DFT results

WC gives TaVSi$_2$P$_2$ [P4mm] (in the TaVSi$_2$As$_2$ lattice) a mean density of states in a window of roughly ±0.2 eV centred on E$_F$ of 0.312 states/eV per atom. BLYP predicts that Ba3NiO4 [R-3c] has a maximum atom-resolved spin moment of 1.253 μB. r2SCAN predicts that BaZnSi$_3$O$_8$ [P$\bar{1}$] has a frequency of the highest polar LO mode of 1179 cm-1. r2SCAN+D4 gives TaSe$_3$ [P2$_1$/m] an area-normalized exfoliation energy of 19.4 meV Å⁻² and an exfoliation energy excluding the vdW contribution of 6.04 meV Å⁻². r2SCAN+rVV10 gives delafossite AgInO$_2$ [R$\bar{3}$m] a calculated density of 7.26 g/cm3, a ΔE vs. competing phases of -22 meV atom⁻¹ and an E$_{coh}$ of 4.15 eV per atom. r2SCAN+rVV10 predicts that Tl4Ce3ScS8 [R-3m] has an E$_{hull}$ of 24 meV atom⁻¹, an E$_{coh}$ of 4.84 eV per atom, a calculated density of 5.96 g/cm3 and a formation energy E$_f$ calculated with spin–orbit coupling (SOC) of -1.596 eV per atom. r2SCAN predicts that ZrVSi on CdSe(0001) has an interface energy of -0.63 J/m2. r2SCAN predicts that L21 Ni$_2$VAl has a volume of 11.9 Å³/atom. HSE06+D3 predicts that In$_2$S$_2$BrI [Cm] (remark: without LO-TO splitting) has a top zone-centre optical mode of 317 cm-1. r2SCAN-L predicts that Nb$_2$PtPd [P4/mmm] has a volume of 16.4 Å³/atom. LDA predicts that 9R-BaRuO3 [R-3m] has a volume of 13.1 Å³/atom. When it is measured, the volume is 13.78 Å³/atom (diffraction). r2SCAN predicts that Na5Mg2Tl4 [P2/m] has a reflectance at 450 nm of 66 %, a reflectance at 550 nm of 63 %, a reflectance at 633 nm of 72 % and a reflectance at 650 nm of 73 %.